First-principles data

PW91 gives SrZrO3 (space group R3m) a calculated band gap of 3.46 eV.
r²SCAN+U+rVV10 gives CsMnF4 (space group Pbam) a calculated band gap of 1.85 eV.
DD-r²SCANH with spin-orbit coupling predicts that RbKTa2O6 (space group Cm) has a calculated band gap of 4.30 eV.
PBE0@PBE predicts that wurtzite ZnSe(11-20) surface (space group P63mc) (7.9 Å thick) has a calculated band gap of 3.91 eV. When bulk ZnSe (wurtzite, P63mc) is measured, the band gap is 2.8 eV (300 K, direct).
QSGW gives famatinite-type InGa3P4 (space group I-42m) a calculated band gap of 2.60 eV.
LDA gives rock salt SrSe (space group Fm-3m) (biaxially strained by -1.5% in the (001) plane) a calculated band gap of 1.92 eV. Measurements on unstrained SrSe (NaCl structure, Fm-3m) find a band gap of 3.81 eV (2 K, indirect, X-Gamma).
HSE06 predicts that CoZnCr4O8 (space group F-43m) has a calculated band gap of 4.19 eV.
HSE06@PBE gives NaCl-type LiBr a calculated band gap of 6.29 eV. Experimentally, it has a band gap of 7.6 eV.